BaUS₃ (space group Pnma) | GGA-PBE | atomic volume: 28.2 Å3/atom; vs experimental value: volume 27.70 Å³/atom (100 K, diffraction)
CsMgPdF₅ (space group Imma) | r2SCAN+rVV10 | net spin moment: 0.00 μB/atom
RbFe₂As₂ (space group I4/mmm) | GGA-PBEsol | density: 5.84 g/cm3 | total DOS at the Fermi energy: 0.86 per eV per atom
LiNiGe (space group F4̄3m) | r²SCAN | density: 5.38 g/cm3 | cohesive energy of the solid: 3.50 eV/atom | total DOS at the Fermi energy: 0.525 per eV per atom
CrCl (space group I-4m2) | r²SCAN | density: 3.41 g/cm3 | energy relative to the most stable decomposition products: 477 meV/atom | cohesive energy of the solid: 2.97 eV/atom
strontium oxide (SrO) (space group P6₃/mmc) | optB86b-vdW | density: 4.25 g/cm3 | energy relative to the most stable decomposition products: 105 meV/atom; vs experimental value: SrO (cubic, Fm-3m): density 5.1 g/cm³ (298 K)
LaIrGa (space group Pnma) | r²SCAN | net spin moment: 0.00 μB/atom
BaSi₂Se₅ (space group Pnma) | HSE | calculated E_g (direct): 2.18 eV
LaHSe (space group P63/mmc) | HSE | calculated band gap: 2.93 eV
WMoS2Se2 (space group Pm), +1.5% biaxial strain in the (001) plane | PBE+D3(BJ) | electron effective mass: 0.69 m₀
Cu₂TlGa₅ (space group P4/nmm) | r²SCAN | calculated band gap: 0.00 eV
CuGaSiSe₄ (space group I4̄) | r2SCAN+rVV10 | density: 4.97 g/cm3 | energy relative to the most stable decomposition products: 0 meV/atom | cohesive energy of the solid: 3.79 eV/atom; vs experimental value: CuGaSiSe4 (tetragonal): density 4.74 g/cm³